Simulation summary

When La$_{4}$YAg$_{5}$ in #123 is calculated with r2SCAN, the σ$_{abs}$/V for a small spherical nanoparticle in water at λ = 400–700 nm is 28 μm²/μm³ and the σ$_{abs}$/V for a small spherical nanoparticle in water at λ = 700–1350 nm is 7.6 μm²/μm³.
When ErPt$_{2}$Si in #62 is calculated with r2SCAN, the mean interband ε″ (800–2500 nm) is 23.
When scandium oxide in #167 is calculated with r2SCAN, the per-axis rms displacement of Sc atoms from equilibrium at 298 K is 0.063 Å and the per-axis rms displacement of O atoms from equilibrium at 298 K is 0.072 Å.
When Rb$_{2}$Re$_{3}$S$_{6}$ in #15 is calculated with HSE06, the computed minimum direct band gap is 2.22 eV, the computed band gap including spin-orbit coupling is 2.16 eV and the computed minimum direct band gap with spin-orbit coupling is 2.16 eV.
We ran r2SCAN on Y4PdPSe2 in No. 10 and found that its volume per atom is 23.9 A^3/atom.
We ran LDA on Ca$_{4}$ZnAl in #123 and found that its volume per atom is 27.9 A^3/atom.
When Rb$_{2}$PaU$_{2}$Se$_{6}$ in #12 is calculated with r2SCAN+rVV10, the Pa–Se nearest-neighbor distance is 2.88 Å, the U–Se nearest-neighbor distance is 2.94 Å and the Rb–Se nearest-neighbor distance is 3.44 Å.
When Be$_{4}$Se$_{3}$O in #215 (keeping the Be$_{4}$S$_{3}$O lattice) is calculated with AM05 (remark: without LO-TO splitting), the maximum zone-center phonon frequency (no LO-TO splitting) is 747 cm-1.
We ran r2SCAN on CaIr$_{2}$Ge$_{2}$ in #139 and found that its N(E$_{F}$) including spin-orbit coupling is 0.25 per eV per atom.
When CoNiW$_{2}$P$_{4}$ in #164 is calculated with PBEsol, the electronic density of states near the Fermi level (within about 0.2 eV) is 0.316 states/eV per atom, the Voigt–Reuss–Hill shear modulus is 132.0 GPa, the polycrystalline Young's modulus (Hill) is 332.4 GPa, the second-order elastic constant C$_{11}$ is 361.3 GPa, the second-order elastic constant C$_{12}$ is 154.6 GPa and the second-order elastic constant C$_{13}$ is 154.3 GPa.
We ran r2SCAN on Pt2AgIn in Cmmm and found that its Pt–Ag nearest-neighbor distance is 2.84 Å and its Pt–In nearest-neighbor distance is 2.84 Å.
When Li5TaO5 in C2/m is calculated with r2SCAN shifted to the HSE06 gap, the n$_{b}$(589 nm) is 1.84, the index of refraction at 589 nm along a principal axis tilted 19° from a is 1.85 and the principal index of refraction at λ = 589 nm with vibration direction 37° from c is 1.87.
We ran HSE06 on YAB (YAl3B4O12) in R32 (at 12 GPa) and found that its volume per atom is 8.5 A^3/atom. As measured, YAl3B4O12 (R32) at ambient pressure has a volume of 9.02 Å³/atom (diffraction).
When CaTl$_{2}$SiSe$_{4}$ in #121 is calculated with HSE06, the lattice parameter along the a axis is 8.049 Å, the unit-cell parameter c is 7.083 Å, the density ρ is 5.738 g/cm^3 and the mean nearest-neighbor separation is 2.617 Å.
We ran MACE-MPA-0 (machine-learned potential) on W$_{2}$SO$_{5}$ in #99 ((110) biaxial strain, ε$_{∥}$ = +1.5%, ε$_{⊥}$ = 0) (remark: doubtful: it relaxed to a cell whose proportions differ from the given one's by over 8%) and found that its frequency of the lowest Γ-point optical mode (negative values denote imaginary frequencies) is 23.71 cm-1.
We ran HSE06 on Sn$_{3}$Se$_{2}$Te in #164 (relaxed from P3m1) and found that its computed bandgap energy is 0.00 eV.
We ran r2SCAN on YFeRuSi$_{2}$ in #119 and found that its enthalpy of formation is -0.75 eV atom⁻¹.
When Ti6BSb2 in P-62m is calculated with PBEsol, the frequency of the lowest Γ-point optical mode (negative values denote imaginary frequencies) is 123.6 cm-1.
When CuBe$_{2}$GaSe$_{4}$ in #82 is calculated with r2SCAN, the enthalpy of formation is -0.74 eV atom⁻¹.
We ran r2SCAN on Sc4C7 in P21/c and found that its elastic tensor component C$_{44}$ is 67.7 GPa, its elastic tensor component C$_{55}$ is 76.2 GPa, its elastic tensor component C$_{66}$ is 82.5 GPa, its elastic tensor component C$_{15}$ is 5.0 GPa, its elastic tensor component C$_{25}$ is 5.1 GPa and its elastic tensor component C$_{35}$ is -1.9 GPa.
When a vanadium dopant on a cobalt site in TiCo in #221 (1 of 16 replaced) is calculated with r2SCAN, the electronic density of states near the Fermi level (within about 0.4 eV) is 0.655 states/eV per atom, the degree of spin polarisation around E$_{F}$ is 57.40 % and the maximum spin magnetic moment on a single atom is 1.303 Bohr magnetons.
When SrCaPb in Pnma is calculated with PBEsol (remark: doubtful: the gap is so narrow that the bands may be inverted), the harmonic average of the effective mass of holes over crystal directions is 0.202 m0.
When a zirconium dopant on an yttrium site in T-yttrium tantalate is calculated with r2SCAN with HSE06 band edges, the unpaired-spin count for q = +1 is 0.00, the unpaired-spin count for q = 0 is 1, the unpaired-spin count for q = -1 is 0.00 and the unpaired-spin count for q = -3 is 0.00.
We ran vdW-DF2 on MgGa$_{2}$Se$_{3}$Te in #1 ([010] axis strained by +1.5%, remaining dimensions unchanged) and found that its elastic strain energy is 1.001 meV per atom and its applied uniaxial stress (σ > 0 for tension) is 0.677 GPa.